Computed values

## BiCaIRb₂ (P4/nmm), temperature: 300, bands: hse06, carriers: electrons, doping: 19
AMSET (r²SCAN's bands fitted to HSE06's, with spin-orbit coupling) results
n-type Seebeck coefficient S (10¹⁹ cm⁻³, 300 K, AMSET): -139 uV/K

## AgGa₂LiS₄ (I-42m), -1.2% equibiaxial strain in (001)
rSCAN results
computed direct band gap: 2.041 eV

## Br₆CsHg₂Li (C2/m)
r²SCAN+rVV10 results
net magnetic moment μ: 0.0 μ_B/atom

## TiAl (P-6m2), 1 + 1 superlattice
DFT-LDA results
net magnetic moment μ: 0.0 μ_B/atom

## GdI₅Zn (C2/c)
r2SCAN meta-GGA results
D_calc: 4.51 g/cm^3
energy above the lowest-energy combination of other phases: 57 meV/atom
cohesive energy: 2.86 eV atom⁻¹

## spinel Sn3N4 (Fd-3m)
HSE06 hybrid DFT results
computed E_gap: 1.8 eV
measured: band gap = 1.55 eV (γ, spinel)

## kyawthuite (BiO₄Sb)
r2SCAN meta-GGA results
bulk modulus B: 99 GPa

## As₂F₉K₃ (P321)
r²SCAN+rVV10 results
formation enthalpy: -2.6 eV atom⁻¹

## MgMnO₆V₂ (P1)
r²SCAN+U results
net magnetic moment μ: 0.7 μ_B/atom

## Cu₂O (Pn-3m), -1.5% equibiaxial strain in (001)
WC results
cell volume per atom: 13 A^3/atom
measured: unstrained Cu2O (Pn-3m): volume = 12.96 Å³/atom (diffraction)

## IrSCl3 (C2)
r²SCAN+rVV10 results
cell volume per atom: 24 A^3/atom

## Sr3Mn2Re2O12 (P21)
r²SCAN+U results
largest atom-resolved magnetic moment: 4.06 Bohr magnetons
saturation magnetic polarisation J_s: 0.00 T
energy of the lowest non-ferromagnetic order relative to the ferromagnetic state: -17 meV per magnetic atom

## ordered Ta₀.₅Nb₀.₅C (P4/mmm)
PW91 results
remark: doubtful: it includes the strain energy of another functional's geometry
ΔH_mix relative to TaC (Fm-3m) and NbC (Fm-3m): -3.208 meV/atom

## Ca (Pm-3n)
r2SCAN meta-GGA results
D_calc: 1.54 g/cm^3
cohesive energy: 2.04 eV atom⁻¹
density of states at the Fermi level: 0.886 per eV per atom
measured: Ca (Fm-3m): cohesive energy = 1.83 eV per atom; Ca (α, Fm-3m): density = 1.55 g/cm³ (300 K)

## rutile IrO₂, at p = 1.5 GPa
DFT (PBE) results
cell volume per atom: 11 A^3/atom
measured: IrO2 (P42/mnm) at ambient pressure: volume = 10.68 Å³/atom (diffraction)

## Cr2BeB2 (Immm)
r2SCAN meta-GGA results
largest atom-resolved magnetic moment: 0.75 Bohr magnetons
saturation magnetic polarisation J_s: 0.00 T
absolute value of the spin polarization at E_F: 0.0 %
energy of the lowest non-ferromagnetic order relative to the ferromagnetic state: -12 meV per magnetic atom

## rock-salt BaTe (Fm-3m)
PET-OMat-S (machine-learned potential) results
cell volume per atom: 45 A^3/atom
measured: volume = 42.62 Å³/atom (diffraction)

## ordered Mg₀.₅Zn₀.₅Se (P3m1)
PBEsol+D3 results
cell volume per atom: 24 A^3/atom

## B₂Ir₂ScTi₂ (Cmmm)
r2SCAN meta-GGA results
cell volume per atom: 13 A^3/atom

## CNNb₂ (P4/mmm)
r2SCAN meta-GGA results
net magnetic moment μ: 0.0 μ_B/atom

## HLuTe (P-6m2)
r²SCAN+rVV10 results
D_calc: 9.30 g/cm^3
cohesive energy: 4.37 eV atom⁻¹

## Ga₂PbS₆Si (P1)
r²SCAN+rVV10 results
bulk modulus B: 22 GPa

## Pt₂S₂Se₄Ti, nanosheet, uniaxial Δa/a_0 = +2%, with a the shortest lattice vector
SCAN results
reciprocal of the direction-averaged inverse hole effective mass: 0.409 m0

## Al₃Nb₄Sn₃Ti₆ (P-62m)
r2SCAN meta-GGA results
cell volume per atom: 19 A^3/atom